Computed values

Calculations on MgAgP (F4̄3m) with DFT-PBEsol yield a lowest optical phonon at the zone centre (negative if imaginary) of 176.7 cm⁻¹.
Calculations on Li₂B₄O₇ (I4₁cd) with DFT-r2SCAN yield a net magnetic moment of 0.00 μB/atom.
Calculations on β-K₂CO₃ with DFT-HSE06 yield a calculated least direct gap of 5.79 eV.
With DFT-r2SCAN, we obtain for Cs₄CaMg₃F₁₂ (R3̄m) a volume of 16.8 Å³/atom. In the lab, it shows a volume of 16.65 Å³/atom (293 K, diffraction).
Calculations on KB₂PO₆ (Fdd2) with DFT-r2SCAN yield a density of 2.86 g/cm³, an energy above competing phases of 53 meV/atom and a cohesive energy of 5.83 eV/atom.
With r²SCAN+rVV10, we obtain for MgMn₄ZnAs₄ (I4̄2m) a calculated band gap of 0.39 eV.
Calculations on Zr₃Tc₂Zn (P3̄m1) with DFT-PBE yield a volume of 18.0 Å³/atom.
With DFT-r2SCAN, we obtain for GdCo₄P₄ (P4/mmm) a volume of 14.8 Å³/atom.
With phonons alone in r²SCAN, at 300 K, we obtain for LaPt₅ (P6/mmm) a mean free path of electrons at 300 K in r2SCAN of 5.3 nm.
With HSE06@PBE, we obtain for MgZn₅O₆(101̄0) surface (P31m) (14.8 Å film) a calculated band gap of 3.05 eV.
Calculations on LiAlF₄ (C222₁) with DFT-r2SCAN yield a volume of 10.8 Å³/atom.
Calculations on La3Pt3As2P (P-3m1) with DFT-r2SCAN yield a net magnetic moment of 0.00 μB/atom.
Calculations on NaCl-type NaBr with DFT (LDA) yield a longitudinal speed of sound in a polycrystal of 3.595 km/s, a transverse speed of sound in a polycrystal of 2.008 km/s and an elastic Debye temperature of 229.8 K. As measured, it has a longitudinal speed of sound of 3.284 km/s (298 K), a transverse speed of sound of 1.928 km/s (rock salt, 298 K, Hill average of single-crystal elastic constants, ultrasonic pulse) and a Debye temperature of 225 K (cubic, single crystal).
Calculations on HfZrN2 (P4/nmm) with SevenNet-0 (machine-learned potential) (remark: without LO-TO splitting) yield a highest zone-center phonon frequency of 457 cm-1.
Calculations on Sc₅S₆ (C2/m) with DFT-r2SCAN yield a resistivity at 300 K of a square wire 8 nm wide in r2SCAN of 42.8 μΩ cm.
Calculations on 1T'''-MoS₂ with r²SCAN+rVV10 yield a volume of 18.5 Å³/atom. When MoS2 (R3m) is measured, the volume is 17.61 Å³/atom (diffraction).
Calculations on 2H graphite (C) (-1% biaxial strain in the (0001) plane) with optB88-vdW yield a volume of 8.6 Å³/atom. When unstrained C (P63/mmc) is measured, the volume is 8.82 Å³/atom (diffraction).
Calculations on Ba2Mg17 (R-3m) with a learned potential, quasi-harmonic to first order, on a structure that the potential relaxed and DFT didn't yield a mean linear thermal expansion at 300 K by a learned potential of 20.2 10⁻⁶/K, a mean Grüneisen parameter at 300 K by a learned potential of 1.30, a thermal pressure coefficient at 300 K by a learned potential of 1.93 MPa/K, a thermal expansion along a at 300 K by a learned potential of 19.1 10⁻⁶/K, a thermal expansion along b at 300 K by a learned potential of 19.1 10⁻⁶/K and a thermal expansion along c at 300 K by a learned potential of 22.5 10⁻⁶/K.
With r²SCAN+rVV10, we obtain for Bi₂HgO₄ (C2/m) a density of 9.56 g/cm³, an energy above competing phases of 24 meV/atom and a cohesive energy of 3.53 eV/atom.
Calculations on Mg₃TeO₆ (R3) with r²SCAN+rVV10 yield a volume of 10.5 Å³/atom.
Calculations on Ti₂Co₃Sn (P3̄m1) with DFT-r2SCAN yield a largest atomic moment of 1.43 μB, a magnetisation of 0.42 T, a size of the spin polarisation at Fermi level of 100 % and a lead of parallel spins over the best other order of 46 meV per magnetic atom.
With Boltzmann equation in r²SCAN, we obtain for CuTh2PN2 (P63/mmc) (temperature: 300) a mean lattice thermal conductivity at 300 K by the Boltzmann equation in r2SCAN of 8.45 W/(m K).
With r²SCAN+rVV10, we obtain for CdCrO4 (Cmcm) a density of 4.52 g/cm³, an energy above competing phases of -96 meV/atom and a cohesive energy of 4.48 eV/atom. In the lab, it shows a density of 4.5 g/cm³ (orthorhombic, 298 K).
With DFT-PBEsol, we obtain for TaAgCo₂ (P4/mmm) (on the lattice of TaRuCo2) a calculated band gap of 0.00 eV.
Calculations on Li₂VO₂N (Cmc2₁) with r²SCAN+rVV10 yield a formation energy of -2.06 eV/atom.
Calculations on Pt₂Si₃ (P6₃/mmc) with DFT-r2SCAN yield a share of sunlight that a flat surface absorbs of 43 %, a plasmonic quality −ε1/ε2 at 633 nm of 0.03, a reflectance at 633 nm of 46 %, a transmittance of daylight through a film 10 nm thick of 35 %, a contrast of the reflectance between polarisations at 633 nm of 2 points and a mean ε2 of the transitions between bands from 800 to 2500 nm of 20.6.
Calculations on rock-salt LaP (Fm-3m) (+0.75% uniaxial strain along [001]) with DFT-PBE yield a density of states within about 0.2 eV of the Fermi level of 0.102 states/eV per atom.
With DFT-r2SCAN, we obtain for CaO₂ (C2/c) a volume of 12.7 Å³/atom.
Calculations on Tl2MoBr6 (C2/m) with r²SCAN+U yield a largest atomic moment of 1.61 μB, a magnetisation of 0.00 T and a lead of parallel spins over the best other order of -2 meV per magnetic atom.
Calculations on AuInSn (P4/nmm) with DFT-r2SCAN yield a volume of 24.5 Å³/atom.
With DFT-r2SCAN, we obtain for KNa(N₃)₂ (I422) a density of 2.08 g/cm³, an energy above competing phases of 32 meV/atom and a cohesive energy of 3.96 eV/atom.
With r²SCAN with the coupling to phonons, we obtain for Zr₂Al₃ (Fdd2) a Sommerfeld coefficient γ in r2SCAN of 7.62 mJ/(mol K²).